Nd₂LuGa₅O₁₂ [I4̄2d, #122] by r²SCAN -> energy of formation -2.75 eV per atom
Th₈Zn₅Ga₃Si₁₀ [P3m1, #156] by r²SCAN -> energy of formation -0.59 eV per atom
fluorite-type copper dialuminide by r²SCAN -> energy of formation -0.21 eV per atom [experiment: CuAl2 (I4/mcm): formation enthalpy -9.75 kcal/mol (298 K)]
CsCl-type HfRu by r²SCAN0 -> energy of formation -1.15 eV per atom [experiment: formation enthalpy -184 kJ/mol, or -0.951 eV per atom (by calorimetry)]
MgCdTe₂ [C2/m, #12] by r²SCAN -> energy of formation -0.67 eV per atom
CsCoGe₂O₆ [P3̄1m, #162] by r²SCAN+U -> energy of formation -1.83 eV per atom
Cd₃HgSTe₃ [P3m1, #156] by LDA -> energy of formation -0.34 eV per atom
Hg₅MgS₄Te₂ [P3m1, #156] by r²SCAN -> energy of formation -0.41 eV per atom
Yb₂FeS₄ [Fd3̄m, #227] by r²SCAN -> energy of formation -1.63 eV per atom
Ga4SnSb2Te [Fmm2] by r²SCAN -> energy of formation -0.19 eV per atom
beryllium phosphide [Pmma, #51] by r²SCAN+rVV10 -> energy of formation -0.26 eV per atom
Co₅Cu₂Al₇ [P4/mmm, #123] by r²SCAN (remark: doubtful: it includes the strain energy of another functional's geometry) -> energy of formation -0.47 eV per atom
TiV₂Cr [P4/mmm, #123] by HSE06 (remark: doubtful: it includes the strain energy of another functional's geometry) -> energy of formation 0.27 eV per atom
K₈SrTe₆ [I4̄2m, #121] by r²SCAN+rVV10 -> energy of formation -1.26 eV per atom
Rh2O3 [R-3c] by r²SCAN -> energy of formation -0.89 eV per atom [experiment: Rh2O3 (phase not stated): formation enthalpy -91.5 kcal/mol (298 K)]
In₂Ga₂TeSeS₂ [Cm, #8] by PBEsol+D3(BJ) -> energy of formation -0.52 eV per atom